Computed values

Task: estimate the DFT-r2SCAN result for tetragonal IrZrSr2O6 [I4/m, tetragonal].
Answer: formation enthalpy -2.72 eV per atom

Q: What does DFT-PBEsol give for SrAuS2 [R-3m] (remark: doubtful: the cell's symmetry or starting geometry may have kept it from a lower structure)?
A: The formation enthalpy is -0.82 eV per atom.

Q: What does DFT-HSE06 give for Au6In [P4/mmm]?
A: The formation enthalpy is 0.00 eV per atom.

Task: estimate the DFT-HSE06 result for hexagonal ordered Cs2Rb0.5K0.5Bi [P-6, hexagonal].
Answer: formation enthalpy -0.42 eV per atom

Q: What does DFT-r2SCAN give for orthorhombic Sn3Pd13Ni4 [Imma, orthorhombic]?
A: The formation enthalpy is -0.27 eV per atom.

Task: estimate the DFT-r2SCAN result for hexagonal AuHf2N [P6_3/mmc, hexagonal].
Answer: formation enthalpy -1.18 eV per atom

Measurements on AgSc (Pm-3m) find a formation enthalpy of -52.5 kJ/mol.
Task: estimate the PET-OMat (a learned potential that was trained on PBE), at its own relaxed structure and not DFT's result for B2 AgSc.
Answer: formation enthalpy -0.28 eV per atom

Task: estimate the r²SCAN+rVV10 result for monoclinic GaCeRbS4 [P2_1/m, monoclinic].
Answer: formation enthalpy -1.54 eV per atom

Task: estimate the DFT (LDA) result for rhombohedral ordered Mg0.4Hg0.4Zn0.2S [R3m, rhombohedral] (remark: doubtful: it includes the strain energy of another functional's geometry).
Answer: formation enthalpy -0.85 eV per atom

Task: estimate the r²SCAN+U+rVV10 result for orthorhombic CuAgTl2Br5 [Cmc2_1, orthorhombic].
Answer: formation enthalpy -0.65 eV per atom

As measured, MoO2 (P21/c) has a formation enthalpy of -588.7 kJ/mol (298 K).
Q: What does DFT-r2SCAN give for MoO2 [Pnma] (no spin)?
A: The formation enthalpy is -2.00 eV per atom.

Q: What does DFT-r2SCAN give for monoclinic InPdAu4 [C2/m, monoclinic]?
A: The formation enthalpy is -0.18 eV per atom.

Q: What does DFT-r2SCAN give for rhombohedral ZnSnPb5S7 [R3m, rhombohedral]?
A: The formation enthalpy is -0.59 eV per atom.

Task: estimate the DFT-r2SCAN result for rhombohedral ZnNiBe6 [R-3m, rhombohedral].
Answer: formation enthalpy -0.08 eV per atom

Q: What does DFT-r2SCAN give for K3Br2ClF6 [C2/m]?
A: The formation enthalpy is -1.89 eV per atom.

Q: What does r²SCAN+rVV10 give for monoclinic CdSrRbBr5 [C2/c, monoclinic]?
A: The formation enthalpy is -1.75 eV per atom.

Q: What does DFT-r2SCAN give for monoclinic PtPb2F8 [C2/m, monoclinic]?
A: The formation enthalpy is -2.14 eV per atom.

In experiments on Mo2N (phase not stated), the formation enthalpy is -19.5 kcal/mol, or -0.2819 eV/atom (298 K).
Q: What does DFT-r2SCAN give for orthorhombic Mo2N (dimolybdenum nitride) [Pnnm, orthorhombic] (no spin)?
A: The formation enthalpy is -0.30 eV per atom.

Task: estimate the r²SCAN+U result for tetragonal NiZnMg30O32 [P4/mmm, tetragonal].
Answer: formation enthalpy -2.95 eV per atom

Q: What does DFT-r2SCAN give for MnFeRuAl [F-43m]?
A: The formation enthalpy is -0.27 eV per atom.

Measurements on MnSiO3 (P-1) find a formation enthalpy of -302.5 kcal/mol (298 K).
Task: estimate the optB88-vdW result for monoclinic MnSiO3 (manganese(II) metasilicate) [P2_1/c, monoclinic].
Answer: formation enthalpy -2.40 eV per atom

Task: estimate the DFT-HSE06 result for monoclinic Cu2NiIr [C2/m, monoclinic].
Answer: formation enthalpy 0.10 eV per atom

Task: estimate the DFT-r2SCAN result for MgZn7Ge4 [P-43m].
Answer: formation enthalpy 0.03 eV per atom

Q: What does DFT-r2SCAN give for xenotime-type scandium orthoarsenate?
A: The formation enthalpy is -2.46 eV per atom.

Q: What does DFT-r2SCAN give for Ti5Ge2As2 [Cmce]?
A: The formation enthalpy is -0.91 eV per atom.

Task: estimate the DFT-r2SCAN result for Na3LiPb3O8 [R-3m].
Answer: formation enthalpy -1.35 eV per atom

Task: estimate the r²SCAN+rVV10 result for Tl3BS3 [P21/m].
Answer: formation enthalpy -0.51 eV per atom

Experimentally, SrSiO3 (C2/c) has a formation enthalpy of -3.219 eV/atom (single crystal, 298 K).
Task: estimate the DFT (LDA) result for α-SrSiO3 [C2/c].
Answer: formation enthalpy -3.35 eV per atom

Q: What does DFT-r2SCAN give for tetragonal Cu4Mg2Ca [I4/mmm, tetragonal]?
A: The formation enthalpy is -0.05 eV per atom.

Experiment gives Al4Mn (P63/mmc) a formation enthalpy of -108.4 kJ/mol.
Q: What does DFT-r2SCAN give for tetragonal Al4Mn [I4/m, tetragonal]?
A: The formation enthalpy is -0.15 eV per atom.

As measured, Ni3Al (L1_2, Pm-3m) has a formation enthalpy of -36.6 kcal/mol, or -0.397 eV/atom.
Q: What does RPA@PBEsol give for orthorhombic Ni3Al (trinickel aluminide) [Cmmm, orthorhombic] (remark: doubtful: it includes the strain energy of another functional's geometry)?
A: The formation enthalpy is -0.29 eV per atom.

Q: What does DFT-r2SCAN give for tetragonal Be6GeO8 [P-42m, tetragonal]?
A: The formation enthalpy is -2.69 eV per atom.